Within PET-OMat-S (machine-learned potential), zinc-blende ZnS (ε_[001] = -1.5%, uniaxial) is found to have an orientation-averaged phonon thermal conductivity at 300 K of 35.64 W/mK, a κ$_{lat}$ ⊥ c at 300 K of 34.92 W/mK, a c-axis κ$_{lat}$ at 300 K of 37.08 W/mK and a mean κ$_{lat}$ of the monoisotopic crystal at T = 300 K of 40.00 W/mK. In experiments on unstrained ZnS (F-43m), the thermal conductivity is 27 W/(m K) (m-ZnS grade). In experiments on unstrained ZnS (cubic, F-43m), the thermal conductivity is 0.27 W/(cm K) (300 K). In experiments on unstrained ZnS (sphalerite, F-43m), the thermal conductivity is 26.6 W/(m K).

Within DFT (PBEsol), rhombohedral ScCuO$_2$ (pressure: 2.5 GPa) (remark: doubtful) is found to have an orientation-averaged phonon thermal conductivity at 300 K of 13.03 W/mK, a κ$_{lat}$ ⊥ c at 300 K of 13.27 W/mK, a c-axis κ$_{lat}$ at 300 K of 12.54 W/mK and a mean κ$_{lat}$ of the monoisotopic crystal at T = 300 K of 13.15 W/mK.

Within PBE+D3(BJ), rhombohedral CdCl$_2$ [R-3m, No. 166] (pressure: 6 GPa) (remark: doubtful) is found to have an orientation-averaged phonon thermal conductivity at 300 K of 3.978 W/mK, a c-axis κ$_{lat}$ at 300 K of 3.470 W/mK and a mean κ$_{lat}$ of the monoisotopic crystal at T = 300 K of 4.019 W/mK.

clausthalite (PbSe) was studied in DFT (PBEsol), where its orientation-averaged phonon thermal conductivity at 300 K equals 1.876 W/mK and its mean κ$_{lat}$ of the monoisotopic crystal at T = 300 K equals 1.886 W/mK. Experimentally, PbSe (Fm-3m) has a thermal conductivity of 1.7 W/(m K) (lattice part, approximate).

Within PET-MAD-S 1.6+D3(BJ) (machine-learned potential), half-Heusler LiZnAs is found to have an orientation-averaged phonon thermal conductivity at 300 K of 7.721 W/mK and a mean κ$_{lat}$ of the monoisotopic crystal at T = 300 K of 7.938 W/mK.

MgZn3S4 [P-43m] was studied in PET-MAD-S 1.6 (machine-learned potential), where its orientation-averaged phonon thermal conductivity at 300 K equals 19.95 W/mK and its mean κ$_{lat}$ of the monoisotopic crystal at T = 300 K equals 21.03 W/mK.

Within PET-MAD-S 1.6 (machine-learned potential), anatase (TiO$_2$) (+1.5% equibiaxial strain in (110)) is found to have an orientation-averaged phonon thermal conductivity at 300 K of 7.758 W/mK, a κ$_{lat}$ ⊥ c at 300 K of 9.409 W/mK, a c-axis κ$_{lat}$ at 300 K of 4.456 W/mK and a mean κ$_{lat}$ of the monoisotopic crystal at T = 300 K of 7.776 W/mK. Experimentally, TiO2 (I41/amd) has a thermal conductivity of 13.9 W/(m K) (film, 345 nm, in the basal plane, 295 K, beam-offset time-domain thermoreflectance) and a thermal conductivity of 4.3 W/(m K) (film, 345 nm, along c, 295 K, time-domain thermoreflectance). Experimentally, TiO2 (anatase, I41/amd) has a thermal conductivity of 5.7 W/(m K) (300 nm polycrystalline sputtered film, through-thickness, electrical conductivity below 3 S/m, pulsed light heating thermoreflectance).